The electron affinity of the praseodymium atom is 0.11 eV. Germanium has an electron affinity of 1.23 eV. What is the electron affinity of magnesium? It is zero or negative, since the atom doesn't bind an extra electron. The electron affinity of the silicon atom is 1.39 eV. The electron affinity of chlorine is 3.61 eV. The electron affinity of uranium is 0.31 eV.